## BiSb₃In₄O₁₂ (Pm, no. 6)
DFT-PBEsol results
bulk modulus: 129 GPa

## Ti₂GeSi₃ (Amm2, no. 38)
DFT (r2SCAN) results
bulk modulus: 130 GPa

## Sr₂RhSi (R3m, no. 160)
r²SCAN+rVV10 results
bulk modulus: 32 GPa

## Mo (Im-3m)
PBEsol, Reuss's bound at 300 K, on the crystal relaxed again in that results
bulk modulus: 274 GPa
expt.: bulk modulus = 260.7 GPa (ultrasonic interferometry)

## LaBrI₂ (P2₁/m, no. 11)
DFT-PBEsol results
bulk modulus: 27 GPa

## Mg2Zn4Se5Te (P3m1)
DFT-PBEsol results
bulk modulus: 55 GPa

## Fe₂PdMn₆ (C2/m, no. 12)
SevenNet-0 (machine-learned potential) results
remark: not the ground state
bulk modulus: 195 GPa

## Y8C3OS3 (R-3m)
DFT (r2SCAN) results
bulk modulus: 105 GPa

## KNaSrSn (F-43m, no. 216)
PET-MAD-S 1.6 (machine-learned potential) results
bulk modulus: 19 GPa

## moskvinite-(Y) (KNa₂YSi₆O₁₅)
DFT (r2SCAN) results
bulk modulus: 67 GPa

## MgAu₆In (Amm2, no. 38)
DFT (r2SCAN) results
bulk modulus: 129 GPa

## MnIrGa₂ (I4/mmm, no. 139)
DFT-PBEsol results
bulk modulus: 176 GPa